DFT results

Ti2S in Pnma by r²SCAN => bulk modulus B_0 141 GPa
Li2GaBO4 in I-4 by r2SCAN + SOC => spin-orbit-induced spin splitting in the valence band 3 meV, spin-splitting energy ΔE (CB) 0.00 meV
crystalline W on amorphous HfSiO4 with 7 O/nm² between them by r²SCAN (remark: a learned potential made the glass) => vacuum WF of the gate electrode with the dielectric removed 5.389 eV, work per unit area to separate the interface without relaxation 1.581 J m-2
Ni12 Sn3 Ta1 in P4/mmm by r²SCAN => Ta-5d N(E_F) per eV per Ta atom 0.11, Ni-3d N(E_F) per eV per Ni atom 0.22, Sn-5s N(E_F) per eV per Sn atom 0.003, Sn-5p N(E_F) per eV per Sn atom 0.19
Ti4Sb7Se17 in P3 by r2SCAN+D4 => interlayer slip barrier per unit area 0.87 meV Å⁻², interlayer sliding barrier (at the harder gap if there are two) 0.87 meV Å⁻²
Pbca ZnAs(010) on Cc Cu2GeSe3(010) by r2SCAN+rVV10 => work of separation 0.72 J m-2, shortest interfacial contact distance 2.34 Å, interface dipole potential -0.45 eV
O1 Sr1 Te1 Zn1 in P6₃mc by DD-r2SCANH with spin-orbit coupling => calculated bandgap energy 3.20 eV
Au₃In₀.₇₅Sc₀.₂₅ in Pmmn, randomly mixed alloy by r²SCAN => E_form -0.27 eV/atom
β-W, -0.5% uniaxial strain along [110] by PET-OMat-S (machine-learned potential) => V/N 16.4 Å3/atom [lab value: unstrained W (Pm-3n): volume = 16.42 Å³/atom (diffraction)]
S8 Ti4 V1 in R3̄m by r2SCAN + SOC => magnetic anisotropy constant K -0.032 MJ/m³, magneto-crystalline anisotropy energy E_MCA -0.024 meV per magnetic atom, spin-only saturation magnetization μ₀M_s 0.05 T
Fe4 Si1 in I4/m, (121) facet by BEEF-vdW, on RPBE's structures => ΔE_ads of H* (DFT, BEEF-vdW) -0.61 eV, ΔE_ads of N* (DFT, BEEF-vdW) -0.64 eV, difference in adsorption energies ΔE_ads(H) − ΔE_ads(N) at the BEEF-vdW level 0.02 eV
I6 K2 La1 Tl1 in R3 by r2SCAN+rVV10 => E_form -1.48 eV/atom